Q: What does r2SCAN+D4 give for (PBrCl2)(POBr3) (P-1, No. 2)?
A: The calculated energy gap is 3.19 eV.

Q: What does r2SCAN+U give for dicalcium ferrite (P2_1/m, No. 11)?
A: The largest atomic magnetic moment is 3.72 μB, the saturation magnetisation μ_0M_s is 0.00 T and the energy by which FM order is favored over the best competing order is -331 meV per magnetic atom.
As measured, Ca2Fe2O5 (Pnma) has an ordered moment of 4.5 μB (for Fe, 4.2 K).

Q: What does DFT-PBEsol give for MnFe2Pt4Ni5 (Pmmm, No. 47)?
A: The density of states N(E) averaged over approximately EF ± 0.4 eV is 0.878 states/eV per atom, the spin polarisation of the electronic states near the Fermi level is -31.30 % and the largest single-site spin moment (m_max) is 3.401 μB.

Q: What does DFT-r2SCAN give for MgIrH (P4/mmm, No. 123)?
A: The magnetization M is 0.00 μ_B/atom.

Q: What does DFT-r2SCAN give for La4Si3 (P-1, No. 2)?
A: The magnetization M is 0.00 μ_B/atom.

Q: What does DFT-PBE give for osmium diselenide (Pnnm, No. 58)?
A: The calculated Eg^dir is 0.763 eV.

Q: What does SevenNet-l3i5+D3(BJ) (machine-learned potential) give for HfSiC2 (P3m1, No. 156) (-0.8% biaxial strain in the (0001) plane)?
A: The volume is 13.2 Å³/atom.

Task: estimate the Boltzmann equation in PBEsol result for sodium cobalt oxide (P6_3/mmc, No. 194) (temperature: 300).
Answer: mean κL at room temperature (BTE, PBEsol) 31.63 W/mK, lattice thermal conductivity along the least conductive direction at room temperature (BTE, PBEsol) 7.70 W/mK, κL,max/κL,min at room temperature from the PBEsol phonon BTE 5.66, average phonon linewidth-to-frequency ratio at room temperature from the Boltzmann transport equation with PBEsol 0.9 % and κC/(κP + κC) at room temperature (PBEsol phonon BTE) 1 %
Experimentally, NaCoO2 (R-3m) has a thermal conductivity of 37 W/(m K) (in the basal plane, 300 K).

Task: estimate the PBEsol+DMFT at 600 K with a fixed double counting result for Mn4Co3Al (Im-3m) (double counting: fixed, kelvin: 600).
Answer: magnetic-ion character at the poorer band edge in DMFT, set to 0 if gapless or if a wide band determines the gap 0.0 %

Task: estimate the DFT (LDA) result for antifluorite disodium telluride.
Answer: VRH shear modulus G 12.77 GPa, Hill Young's modulus EH 32.47 GPa, C11 38.56 GPa, C12 16.15 GPa, C44 13.94 GPa and ω_max(Γ) of the simulation cell 215.9 cm^-1

Task: estimate the PBEsol, harmonic result for MgRuRhSb (P4/nmm, No. 129) (element: Sb).
Answer: DFT-PBEsol per-axis ⟨u²⟩^(1/2) of Sb at T = 298 K 0.060 Å

Q: What does DFT-PBE give for ferroelectric LiNbO3 (R3c) (remark: doubtful: it includes the strain energy of another functional's geometry)?
A: The heat of formation is -2.59 eV per atom.
Experimentally, it has a formation enthalpy of -1365.2 kJ/mol (hexagonal, 298 K).

Task: estimate the DFT-r2SCAN result for MgTa3H8 (Pm-3m).
Answer: volume 7.8 Å³/atom

Q: What does r2SCAN+U give for wurtzite CoO (P63mc)?
A: The mass density is 5.21 g/cc.
When CoO (halite, Fm-3m) is measured, the density is 6.45 g/cm³ (calculated from molar volume).

Task: estimate the DFT-r2SCAN result for K2CaP4O12 (I-4, No. 82).
Answer: magnetization M 0.00 μ_B/atom

Task: estimate the DFT-PBE result for Au3InBi2 (P3m1, No. 156).
Answer: volume 26.0 Å³/atom